DFT results

[r2SCAN] (103)-oriented Au2YbSi2 surface (space group I4/mmm), top layer Au, then Si: outward relaxation of surface Au atoms relative to the slab center = -0.32 Å
[r2SCAN] TlNaKRbF6 (space group P21/c): net magnetization = 0.00 μB per atom
[r2SCAN] layered lithium cobaltate (space group R-3m): effective isotropic shear modulus μ = 102 GPa, effective isotropic Young modulus Y = 254 GPa, isotropic Poisson ratio ν = 0.242, elastic tensor component C11 = 401 GPa, elastic tensor component C12 = 108 GPa, elastic tensor component C13 = 67.9 GPa [experimental value: shear modulus = 80 GPa (pulse-echo ultrasound), Young's modulus = 198 GPa (pulse-echo ultrasound), Poisson's ratio = 0.24 (pulse-echo ultrasound)]
[r2SCAN] AlAu8Cu2 (space group C2/m): occupation n_3d per Cu atom = 9.8, copper 3d band centre (filled states only, Fermi level at zero) = -2.38 eV, occupation n_5d per Au atom = 9.7, gold 5d band centre (filled states only, Fermi level at zero) = -4.70 eV, occupation n_3p per Al atom = 2.4, aluminum 3p band centre (filled states only, Fermi level at zero) = -4.64 eV
[PET-OMat corrected by r2SCAN+U, by classical dynamics] Ba2Fe2O5 (dibarium ferrite) (space group P21): O diffusion activation energy E_a (2% of O sites vacant, MD with a DFT-corrected MLIP) = 0.58 eV, log₁₀ D*(O) (value or upper bound, 1200 K, 2% O vacancies, MD with a DFT-corrected MLIP) = -5.80 cm²/s, log₁₀ of the 1200 K O ionic conductivity σ (O vacancy fraction 2%, may be an upper limit) = -0.24 log₁₀ of S/cm
[r2SCAN] Na3PdIn3O8 (space group R-3m): V_zz(Na) = -0.67 ×10²¹ V/m², η of the EFG at Na = 0.28, unsigned quadrupole coupling constant (QCC) of Na = 1.70 MHz, highest-frequency Na NQR line = 0.858 MHz, V_zz(In) = 8.71 ×10²¹ V/m², η of the EFG at In = 0.15
[r2SCAN] Ti12Bi15SrO48 (space group P1): total spin magnetic moment with spin-orbit coupling = 1.00 μB per formula unit
[r2SCAN] In2Li2SiS6 (space group Cc), at 600 K: percentage ratio of third-order to harmonic forces under classical thermal sampling = 26, 100 × τ_4ph⁻¹/τ_total⁻¹ for heat-carrying modes = 17, percent of lattice heat conduction due to interband phonon tunneling = 22
[r2SCAN with HSE06 band edges] RuVAs (space group F-43m), Ge(As) center: (-/0) defect level above the top of the valence band = 0.01 eV, (-/0) defect level below the bottom of the conduction band = 1.16 eV
[PBEsol] HgCdSe2 (space group P4/mmm), on the lattice of CdHgS2: D(E) averaged from about 0.2 eV below to about 0.2 eV above E_F = 0.293 states/eV per atom, average v_F = 7.234 10⁵ m/s, G_H = 36.23 GPa, E_Hill = 99.23 GPa, elastic tensor component C11 = 173.2 GPa, elastic tensor component C12 = 129.2 GPa
[rVV10] 4Hc-tantalum(IV) selenide, Hf(Ta) center (site 1 of 2), 1 in 16: substitution energy = -0.82 eV
[r2SCAN] Fe2CrCSn (space group P4/mmm), +1.5% uniaxial strain along [001]: lowest ω_opt(Γ) (< 0 if imaginary) = 144.2 1/cm
[r2SCAN] TiW (space group Pmmn): Ti-3d N(E_F) per eV per Ti atom = 1.07, W-5d N(E_F) per eV per W atom = 0.57
[r2SCAN+U] NiTm2BaO5 (space group Immm): electron effective mass = 0.73 m₀
[r2SCAN+rVV10] Nb2CrTe6 (space group C2/m): occupation n_5p per Te atom = 4.2, tellurium 5p band centre (filled states only, Fermi level at zero) = -2.81 eV
[r2SCAN+rVV10] In4KI5 (space group I4/m): average K Bader charge = 0.82 e, average In Bader charge = 0.63 e, average I Bader charge = -0.67 e
[r2SCAN] BaGa2O4 (barium gallate) (space group P63): average Ba vibrational frequency ω_av = 95 1/cm, average Ga vibrational frequency ω_av = 255 1/cm, average O vibrational frequency ω_av = 430 1/cm
[r2SCAN] Cu4Pt4Pd (space group I4/mmm): N(E_F) including spin-orbit coupling = 0.61 per eV per atom
[SevenNet-l3i5 (machine-learned potential)] In3SbTe2 (indium antimony telluride) (space group C2/c): E_f = -0.22 eV/atom
[r2SCAN + spin-orbit coupling] Ca2ZnWN4 (space group Pmn21), holes (remark: The holes are so heavy that they may hop rather than move in bands, which the calculation assumes): S (900 K, doping 1e+18 cm⁻³) = 874 uV/K, S (900 K, doping 1e+19 cm⁻³) = 675 uV/K, S (900 K, doping 1e+20 cm⁻³) = 477 uV/K, S (900 K, doping 1e+21 cm⁻³) = 279 uV/K
[HSE06] Y4Sb3Bi (space group Pm-3m), V(Y)^× center (next to 6 Sb), 32-atom cell (remark: doubtful): net spin magnetisation per cell = 0.000 μ_B, maximum atom-resolved spin moment = 0.000 μ_B
[r2SCAN with HSE06's shift] a-In–As–Se (9 at.% In, 15 at.% As and 76 at.% Se) (remark: a learned potential made the glass): refractive index at 1550 nm = 2.894
[r2SCAN] Al4BaO7 (space group Pmn21): occupation n_5p per Ba atom = 5.9, mean energy of the filled barium 5p states measured from the valence band edge = -10.37 eV, occupation n_3p per Al atom = 0.7, mean energy of the filled aluminum 3p states measured from the valence band edge = -3.03 eV, occupation n_2p per O atom = 5.2, mean energy of the filled oxygen 2p states measured from the valence band edge = -2.00 eV
[PBEsol+D3] C20H10N2 (space group P-1), at 1.5 GPa: electron effective mass = 2.29 m₀